delafossite AgAlO2 [R-3m, no. 166] by DFT-PBEsol (remark: doubtful: it relaxed to a cell whose proportions differ from the given one's by over 8%) -> volume 11.0 Å³/atom; vs measured: AgAlO2 (P63/mmc): volume 11.09 Å³/atom (diffraction)
Sr2Sc2(B2O5)(BO3)2 [P-1, no. 2] by DFT-r2SCAN -> volume 11.6 Å³/atom; vs measured: volume 11.60 Å³/atom (diffraction)
intermetallic ZrRhBi [F-43m, no. 216] by DFT-r2SCAN -> volume 21.9 Å³/atom
Hf3O3N2 [Cmcm, no. 63] by DFT-HSE06 -> volume 14.0 Å³/atom
Ca4MgTe3Se2 [C2/m] by DFT-r2SCAN -> volume 28.8 Å³/atom
copper zirconium oxide Cu3ZrO5 [P-1, no. 2] by r2SCAN+U -> volume 10.9 Å³/atom
zirconium manganese phosphide ZrMn2P2 [I4/mmm, no. 139] by DFT-r2SCAN -> volume 13.6 Å³/atom
ordered PtGeTe0.5Se0.5 [P21, no. 4] by DFT-r2SCAN -> volume 19.7 Å³/atom
CoMn3N4 [C2/m] by DFT-r2SCAN -> volume 8.8 Å³/atom
YPt2B2C [I4/mmm, no. 139], uniaxial strain ε = -1% along [001] by DFT-HSE06 -> volume 12.7 Å³/atom
rubidium copper scandium selenide RbCuScSe3 [Cmcm, no. 63] by r2SCAN+rVV10 -> volume 24.9 Å³/atom
intermetallic DyNi3Al9 [R32, no. 155] by DFT-r2SCAN -> volume 15.9 Å³/atom
barium scandium selenide BaSc2Se4 [Pnma, no. 62] by r2SCAN+rVV10 -> volume 25.7 Å³/atom
intermetallic Zr2TaRu6Zn3 [Cmmm, no. 65] by r2SCAN+SOC -> volume 15.0 Å³/atom
cesium lithium manganese bromide Cs3LiMn2Br9 [P-3m1, no. 164] by r2SCAN+U+rVV10 -> volume 30.2 Å³/atom
ReCl2F6 [Pc, no. 7] by r2SCAN+rVV10 -> volume 17.8 Å³/atom